Simulation summary

ScNaS2 (space group R3m, rhombohedral) was studied in HSE06, where its theoretical smallest direct gap equals 3.67 eV.
TaB (space group Cmcm, orthorhombic) was studied in GGA-PBE, where its density of states within about 0.2 eV of the Fermi energy equals 0.206 states/eV per atom and its Fermi velocity averaged over the Fermi surface equals 6.642 10⁵ m/s.
NbLiSiAs (space group P4/nmm, tetragonal) was studied in PBEsol with the coupling to phonons, where its linear specific heat coefficient equals 6.89 mJ/(mol K²).
Within optB88-vdW, a sheet of TaNbS4 (space group P2/m) (2 layers) is found to have a density of states within about 0.2 eV of the Fermi energy of 0.538 states/eV per atom.
Within r2SCAN+rVV10, ordered Rb0.2K0.8Cl (space group Pmmn, orthorhombic) is found to have a ΔE vs. competing phases of 36 meV/atom.
LiTe7 (space group Pm-3m, cubic) was studied in r2SCAN+rVV10, where its mean atomic volume equals 30.3 Å³ per atom.
Experiment gives unstrained SiC (3C, F-43m) a hole mass of 0.45 m_e. 3C-SiC (space group F-43m, cubic) (biaxially strained by +4.5% in the (110) plane) was studied in GFN1-xTB (tight binding), where its orientationally averaged effective hole mass (harmonic average) equals 0.768 mₑ, its E_strained − E_unstrained equals 61.40 meV/atom and its mean biaxial stress (tension positive) equals 18.14 GPa.
Within PBE+D3(BJ), a nanosheet of PtSSe (space group P-3m1, trigonal) (3-layer) is found to have an energy of cleavage of 0.64 J m⁻².
In experiments on In2Ba3O6 (I4/mmm), the band gap is 2.8 eV (tetragonal, powder). Within HSE06, In2Ba3O6 (space group I4/mmm, tetragonal) is found to have a theoretical energy band gap of 2.10 eV.
A nanosheet of ordered W0.5Mo0.5Te2 (space group Pmn2_1, orthorhombic) (2-layer) was studied in PBE+D3(BJ), where its energy of cleavage equals 0.60 J m⁻².
PtCe (space group Cmcm, orthorhombic) was studied in GGA-PBE, where its mass per unit volume equals 11.75 g cm⁻³, its atomization energy per atom equals 6.02 eV/atom and its N(E_F) equals 2.79 per eV per atom.
Within r²SCAN, Mg2SnCN4 (space group P-3m1, trigonal) is found to have a conduction-band density of states effective mass of 0.46 mₑ, a minimum directional electron effective mass of 0.30 mₑ, a maximum directional electron effective mass of 1.03 mₑ, an energy separation to the next conduction band at the CBM of 1.52 eV, a DOS effective mass m_d* for holes of 5.50 mₑ and a m_h* along the lightest direction of 0.95 mₑ.
WAlO4 (space group C2/m, monoclinic) was studied in time-dependent r2SCAN, where its main EELS peak energy (TDDFT) equals 27.2 eV.
Within r2SCAN, averaged at 300 K, ordered Sn0.5Si0.5O2 (space group Cmmm, orthorhombic) is found to have an average hole effective mass of 1.48 mₑ.
Within GGA-PBEsol, WTiN (space group P3m1, trigonal) is found to have a ⟨ρλ⟩ (orientational average) of 10.08 10⁻¹⁶ Ω m², an ab-plane ρ × λ of 10.40 10⁻¹⁶ Ω m², a ρλ along the c-axis of 9.499 10⁻¹⁶ Ω m², a Poisson's ratio (Hill) of 0.276, a polycrystalline P-wave velocity of 6.394 km s⁻¹ and a transverse elastic wave velocity in the polycrystal of 3.557 km s⁻¹.
Within r2SCAN+U, NbFe9O16 (space group Pc, monoclinic) is found to have a net magnetization of 0.00 μB per atom.
Within HSE06, NaO3 (space group Imm2, orthorhombic) is found to have a maximum on-site magnetic moment of 0.31 Bohr magnetons, a spontaneous magnetization of 0.00 T and an energetic preference for ferromagnetism over the lowest-lying alternative ordering of -3 meV per magnetic atom.
Within GGA-PBE, Ga2Te3 (space group Cc, monoclinic) is found to have a theoretical smallest direct gap of 0.74 eV.
Within r2SCAN, from the optical spectrum, Be2CoLu2B6 (space group Cmmm, orthorhombic) is found to have a Drude plasma frequency of 4.71 eV.
MnSn(BO3)2 (space group R-3) was studied in PBEsol+DMFT at 600 K, paramagnetic, where its maximum DMFT instantaneous local moment √⟨m_z²⟩ equals 4.89 Bohr magnetons, its largest long-time local moment (z component, paramagnetic DMFT) equals 4.9 Bohr magnetons and its theoretical energy gap of the paramagnetic state from dynamical mean-field theory equals 4.0 eV.
Within GGA-PBE, C15 Ni2Sc is found to have a theoretical energy band gap of 0.00 eV.
Experiment gives unstrained AgCs2SbCl6 (Fm-3m) a volume of 30.32 Å³/atom (213 K, diffraction). AgCs2SbCl6 double perovskite (space group Fm-3m, cubic) (biaxially strained by +3.6% in the (111) plane) was studied in r²SCAN, where its mean atomic volume equals 31.6 Å³ per atom.
Al4In5Mg3C4 (space group P-3m1, trigonal) (wavelength: 633, thickness: 10) was studied in r2SCAN+rVV10, where its smallest principal value of ħω_p equals 0.62 eV, its optical reflectance for 633 nm light equals 74 %, its −ε_1/ε_2 at 633 nm equals 0.22, its L* value equals 91, its CIELAB a* equals -3 and its b* value equals 3.
Al8Mn4Sm (space group I4/mmm, tetragonal) was studied in r²SCAN (remark: 4f moments left out), where its maximum on-site magnetic moment equals 2.81 Bohr magnetons, its spontaneous magnetization equals 0.00 T, its magnitude of the spin polarisation of the Fermi-level density of states equals 0.0 % and its energetic preference for ferromagnetism over the lowest-lying alternative ordering equals -14 meV per magnetic atom.